Calculated properties

Formula & Symmetry & System & measured & Theory & Remark & Result \\
\hline
CuGaSiSe4 & I-4 & - & - & mBJ & - & conduction-band effective mass 0.28 m₀ \\
4H-SiC & P63mc & N on C's site next to N on C's site & - & HSE06 hybrid DFT & N_C–N_C(+1) may not be converged & (2+/1+) defect level above the top of the valence band 2.77 eV; (2+/1+) defect level below the bottom of the conduction band 0.37 eV; (1+/0) defect level above the top of the valence band 2.88 eV; (1+/0) defect level below the bottom of the conduction band 0.26 eV \\
tetragonal MgNiPt2 & P4/mmm & - & - & r2SCAN meta-GGA & - & reflectivity for light of wavelength 450 nm 53 %; reflectivity for light of wavelength 550 nm 60 %; reflectivity for light of wavelength 633 nm 67 %; reflectivity for light of wavelength 650 nm 67 % \\
orthorhombic magnesium silicon nitride & Pna2_1 & - & static permittivity 10 (powder) & r²SCAN+D3(BJ) & - & ε_s 8.2 \\